Y3Ni2Zn3 [P-62m]; MACE-MPA-0 (machine-learned potential) (remark: without LO-TO splitting); highest optical phonon frequency at Γ 164 1/cm
SrCa2SnTe4 [P2/m]; r2SCAN+rVV10 (remark: without LO-TO splitting); highest optical phonon frequency at Γ 197 1/cm
rhombohedral CaLaAsS [R3m]; r2SCAN+rVV10 (remark: without LO-TO splitting); highest optical phonon frequency at Γ 222 1/cm
monoclinic SrIrO4 (strontium iridium oxide) [C2/c]; PBEsol+U (remark: without LO-TO splitting); highest optical phonon frequency at Γ 755 1/cm
hexagonal PbZnSSe [P63mc], at 2 GPa; r2SCAN+rVV10 (remark: without LO-TO splitting); highest optical phonon frequency at Γ 273 1/cm
rhombohedral HfTeHBr [R3m]; r2SCAN+D3(BJ) (remark: without LO-TO splitting); highest optical phonon frequency at Γ 1073 1/cm
Ca2CdZnTe2Se2 [Pmm2]; MACE-MPA-0+D3(BJ) (machine-learned potential) (remark: without LO-TO splitting); highest optical phonon frequency at Γ 235 1/cm
Be2Zn2S3Se [Pm]; PBEsol (remark: without LO-TO splitting); highest optical phonon frequency at Γ 544 1/cm
rhombohedral Sc6VO12 (scandium vanadium oxide) [R-3]; r2SCAN (remark: has imaginary modes; without LO-TO splitting); highest optical phonon frequency at Γ 720 1/cm
yttrium hafnate pyrochlore; r2SCAN (remark: without LO-TO splitting); highest optical phonon frequency at Γ 800 1/cm
wolframite-type magnesium wolframate [P2/c], +2.25% shear strain between [100] and [010]; r2SCAN (remark: without LO-TO splitting); highest optical phonon frequency at Γ 922 1/cm [measured: unstrained MgWO4 (wolframite, P2/c): highest zone-centre phonon 916.8 cm⁻¹ (single crystal, Raman scattering)]
TiNbMoAl [P4mm], +5.4% shear strain between [001] and [110]; PBEsol (remark: without LO-TO splitting); highest optical phonon frequency at Γ 327 1/cm
orthorhombic CaAg4P2 (calcium silver phosphide) [Cmmm], at 5 GPa; MACE-MPA-0 (machine-learned potential) (remark: without LO-TO splitting); highest optical phonon frequency at Γ 412 1/cm
tetragonal intermetallic HfPd2Ni [I4/mmm]; PET-OMat-S (machine-learned potential) (remark: without LO-TO splitting); highest optical phonon frequency at Γ 197 1/cm
PtSe [R3m], +3% biaxial strain in the (0001) plane; HSE06 (remark: without LO-TO splitting); highest optical phonon frequency at Γ 220 1/cm
orthorhombic Si2Ge3C [Imm2], +0.5% biaxial strain in the (001) plane; PBEsol (remark: without LO-TO splitting); highest optical phonon frequency at Γ 641 1/cm
Be2ZnHgS4 [P-42m]; r2SCAN (remark: without LO-TO splitting); highest optical phonon frequency at Γ 536 1/cm
NiO2 [R-3m]; r2SCAN+U+rVV10 (remark: without LO-TO splitting); highest optical phonon frequency at Γ 693 1/cm
tetragonal tungsten digermanide [I4/mmm], +0.5% uniaxial strain along [110]; optB88-vdW (remark: without LO-TO splitting); highest optical phonon frequency at Γ 250 1/cm
K2NaVF6 [R-3m]; r2SCAN+U (remark: has imaginary modes; without LO-TO splitting); highest optical phonon frequency at Γ 557 1/cm
monoclinic SrMo2O2(P2O7)2 [P21/c]; r2SCAN+U (remark: without LO-TO splitting); highest optical phonon frequency at Γ 1236 1/cm
cubic V3RuN (vanadium ruthenium nitride) [Pm-3m]; PET-MAD-S 1.6 (machine-learned potential) (remark: without LO-TO splitting); highest optical phonon frequency at Γ 741 1/cm
cubic intermetallic Mg7ZnSn4 [P-43m]; HSE06 (remark: without LO-TO splitting); highest optical phonon frequency at Γ 285 1/cm
tetragonal intermetallic Ca3MgIn4 [P4/mmm]; PBEsol (remark: without LO-TO splitting); highest optical phonon frequency at Γ 188 1/cm